First-principles data

compound; space group; case; theory; result; lab value
In₆P₅As; C222; point defect Ge_P (site 1 of 3), with 10% germanium; HSEsol; "computed maximum bandgap in the neighbourhood of the Fermi energy 0.506 eV; computed occupied-unoccupied gap 0.000 eV; total magnetization of the cell 0.996 μ_B; largest on-site spin moment 0.189 μ_B"; -
LiInO2; I41/amd; +2.4% biaxial strain in the (001) plane, other dimensions held; HSE06@PBE; computed energy gap 3.23 eV; unstrained LiInO2 (tetragonal, I41/amd): band gap 4.0 eV (powder, UV-vis diffuse reflectance)
Y4MgRh6Ge6; Im-3m; -; PBEsol, Reuss's bound at 300 K; PBEsol Reuss bulk modulus KR at 300 K 118.2 GPa; -
tin zinc telluride (SnZn₃Te₄); P4/mmm; -; GGA-PBEsol; computed energy gap 0.00 eV; -